First-principles data

zinc-blende InP (F-43m); r2SCAN0; Debye temperature θD 318 K [experiment: Debye temperature = 321 K (zincblende, 300 K)]
PbTaSe2 (P-6m2); B3LYP; Debye temperature θD 195 K [experiment: Debye temperature = 144 K (single crystal, calorimetric, low-temperature heat capacity)]
La8Bi5Te (I-4); r2SCAN+rVV10 (remark: metallic, and in good metals electrons carry most of the heat); Debye temperature θD 188 K; minimum lattice contribution to the thermal conductivity 0.37 W/(m·K)
potassium blue bronze (K3Mo10O30); B3LYP; Debye temperature θD 350 K [experiment: K0.30MoO3 (alloy, C2/m): Debye temperature = 320 K (calorimetric, low-temperature specific heat)]